crystal	space group	case	functional	mean atomic volume [Å^3/atom]	lab value
Y<sub>3</sub>Zn<sub>2</sub>In<sub>2</sub>	No. 12	-	r2SCAN meta-GGA	24.7	-
Cu<sub>2</sub>Ge<sub>0.733</sub>Sn<sub>0.267</sub>Te<sub>3</sub>	No. 44	substitutionally disordered alloy	r2SCAN+rVV10	26.9	-
Cs<sub>2</sub>CoF<sub>4</sub>	No. 139	-	r2SCAN+U	18.9	-
ordered Cu<sub>2</sub>Te<sub>0.5</sub>Se<sub>2.5</sub>	No. 87	-	SevenNet-l3i5 (machine-learned potential)	18.7	-
Ta<sub>2</sub>Ni	No. 139	-	AM05	15.1	Ta2Ni (I4/mcm): volume 15.69 Å³/atom (diffraction)
Sc<sub>2</sub>SbTe	No. 123	-	OFR2	24.7	-
ScCuSe<sub>2</sub>	No. 62	-	DFT (PBEsol)	19.9	-
PtIr2Cu3	P-6m2	+1.5% biaxial strain in the (0001) plane	MACE-MPA-0 (machine-learned potential)	13.8	-
YInCl<sub>4</sub>	No. 15	-	r2SCAN+rVV10	29.0	-
In<sub>2</sub>Te<sub>2</sub>S	No. 9	-	r2SCAN+rVV10	33.0	-
Ta<sub>3</sub>O<sub>4</sub>N	No. 2	-	r2SCAN meta-GGA	12.1	-
Ag3NbO4	I-42m	-	MACE-MPA-0+D3(BJ) (machine-learned potential)	16.8	-
TiRe<sub>3</sub>S<sub>6</sub>Te<sub>2</sub>	No. 156	-	BEEF-vdW	21.1	-
Pd<sub>2</sub>Cu<sub>3</sub>In<sub>3</sub>	No. 189	-	DFT (PBEsol)	16.3	-
BaSrAuP	No. 216	-	PET-MAD-S 1.6 (machine-learned potential)	28.5	-
BaNi<sub>2</sub>Sb<sub>2</sub>	No. 139	-	r2SCAN meta-GGA	23.0	-